* Cd₄OS₃ (space group Pmn2₁), vanadium at the Cd position, Wyckoff position 2a (0, 0.82, 0.45): HSE (remark: further charges may be stable) (+/2+) CTL above the VBM 0.47 eV, (+/2+) CTL below the CBM 1.30 eV
* HfIn₄Rh₅ (space group P4/mmm): r²SCAN Im ε_inter at ħω = 0.5 eV 41, Im ε_inter at ħω = 0.75 eV 37, Im ε_inter at ħω = 1 eV 28, Im ε_inter at ħω = 1.25 eV 21, Im ε_inter at ħω = 1.5 eV 17, Im ε_inter at ħω = 2 eV 15
* CaLa2SnN (space group P4/mmm): rev-vdW-DF2 (remark: doubtful: it includes the strain energy of another functional's geometry) ΔHf -1.05 eV atom⁻¹
* Ni₅O₈ (space group C2/m): r2SCAN+U magnetic moment per atom 0.00 μB/atom
* melt-quenched amorphous Ga₃₀.₃Si₈.₁O₆₁.₆: r2SCAN+rVV10 (remark: a learned potential made the glass) ion-clamped dielectric constant 3.13, zero-frequency dielectric constant 9.35
* Sb₂SrZn (space group I4/mmm): r2SCAN+rVV10 DOS at the Fermi level (SOC included) 0.13 per eV per atom
* SSe₇Sn₂Ti₂ (space group P1), V_{Se} (q = 0) center (site 4 of 5), relative to the pure elements, supercell of 36 atoms: PET-OMat-S (machine-learned potential) (remark: doubtful: it includes the strain energy of another functional's geometry) energy of formation 0.48 eV
* La2AgS4 (space group P21/c), at 300 K: r²SCAN cubic anharmonic force as a percentage of the harmonic force at classical thermal displacements 20, four-phonon scattering as a percentage of all scattering of heat-carrying phonons 21, percentage of κ_lat carried by phonon coherences 41
* Mg₂RhSr (space group R3m): GGA-PBEsol bulk resistivity at room temperature 22.3 micro-ohm cm
* CuGaMn (space group P6₃/mmc): r²SCAN maximum atomic magnetic moment μ_max 3.85 μB, saturation magnetisation μ_0M_s 0.00 T, abs((N_↑ − N_↓)/(N_↑ + N_↓)) at EF 0.00 %, energy advantage of parallel spin alignment over the best alternative arrangement -34 meV per magnetic atom
* AlIrLi₂O₄ (space group P2/m): LDA min. optical phonon freq. at Γ (imag. as negative) 173.7 cm-1
* palladium diselenide (PdSe₂) (space group Pnnm): r²SCAN V/N 20.8 Å³ per atom [experimental value: PdSe2 (Pbca): volume 21.20 Å³/atom (diffraction)]
* CCsFO₂ (space group P2₁/m): r²SCAN minimum carbon–oxygen bond distance d_min 1.22 angstrom, minimum carbon–fluorine bond distance d_min 1.48 angstrom, minimum cesium–oxygen bond distance d_min 3.08 angstrom
* AsPdSr (space group P6₃/mmc): r²SCAN unscreened Drude plasma energy 4.65 eV, minimum principal-axis bare plasma energy ħω_p,min 1.09 eV, lowest bulk plasmon energy 1.72 eV, optical transparency window width ΔE above the plasmon 0.00 eV, solar absorptance of an opaque sample 49 %, visible transmittance T_vis at a film thickness of 10 nm 46 %
* AlAu₄LaZn₂ (space group R3̄m): r²SCAN abs. cross section per particle volume (small sphere in water, 400–700 nm) 17 μm²/μm³, abs. cross section per particle volume (small sphere in water, 700–1350 nm) 3.8 μm²/μm³
* cubic indium(III) oxide, Ga_{In}-Al_{In} complex: HSE (0/+) CTL above the VBM 0.66 eV, (0/+) CTL below the CBM 1.94 eV
* LaCrO4Cl (space group P21/c): r2SCAN+U ΔHf -2.49 eV atom⁻¹
* Mn3Pt2 (space group P4/mmm), -2% uniaxial strain along [100]: GGA-PBEsol (remark: not the ground state; doubtful) V/N 13.5 Å³ per atom
* IrNRe₃ (space group P6̄m2): r²SCAN magnetic moment per atom 0.00 μB/atom
* BrGeN (010) (space group Pca2₁): r²SCAN γ_surf 0.04 J m⁻²
* MnO₆SbSn (space group C2/c): HSE maximum absolute site-projected moment within Mn spheres 3.46 μB
* δ-hafnium nitride, +3.6% shear, axes [110] and [001]: PET-OMAD-S (machine-learned potential) min. optical phonon freq. at Γ (imag. as negative) 504.9 cm-1
* Eu2PdZn (space group Pmc21): r²SCAN magnetic moment per atom 3.66 μB/atom
* SNGS (Sr₃Ga₃NbSi₂O₁₄) (space group P321): r²SCAN average electron effective mass 1.60 mₑ
* Ni₅Ta (space group F4̄3m), Fe_{Ni} center (16-fold site), on 1 of 20 sublattice sites: HSE DOS near EF (about ±0.4 eV) 0.439 states/eV per atom, near-EF spin polarization -18.74 %, net magnetic moment of the simulation cell (spin only) 12.25 μB, largest local spin magnetic moment μ_spin 3.499 μB
* Al₃CoGaRuSc₃ (space group P6̄): r²SCAN V/N 16.6 Å³ per atom
* Cu4O(AsO4)2 (space group Pnma): r2SCAN+U Cu 3d electron count per atom (filled states) 9.2, centroid of the occupied Cu 3d PDOS (E_VBM = 0) -3.24 eV, As 4s electron count per atom (filled states) 0.5, centroid of the occupied As 4s PDOS (E_VBM = 0) -9.26 eV, As 4p electron count per atom (filled states) 1.2, centroid of the occupied As 4p PDOS (E_VBM = 0) -5.30 eV
* CaF₆Ge (space group Fm3̄m): SevenNet-0 (machine-learned potential) min. optical phonon freq. at Γ (imag. as negative) -52.18 cm-1
* Ba₄O₁₀Tc₃ (space group I4/mmm): r²SCAN energy separation to the next valence band of the same spin 0.00 eV
* AlBaH₅ (space group Pna2₁), conduction electrons: r2SCAN with spin–orbit coupling 300 K Seebeck coefficient when doped to 1e+18 carriers per cubic centimeter -641 uV/K, 300 K Seebeck coefficient when doped to 1e+19 carriers per cubic centimeter -443 uV/K, 300 K Seebeck coefficient when doped to 1e+20 carriers per cubic centimeter -251 uV/K, 300 K Seebeck coefficient when doped to 1e+21 carriers per cubic centimeter -90 uV/K
* Ti4Sn2BN (space group P-3m1): r²SCAN abs. cross section per particle volume (small sphere in water, 400–700 nm) 13 μm²/μm³, abs. cross section per particle volume (small sphere in water, 700–1350 nm) 5.6 μm²/μm³
* Cu₆O₈Sn (space group Fm3̄m): MGGAC theoretical band gap 0.00 eV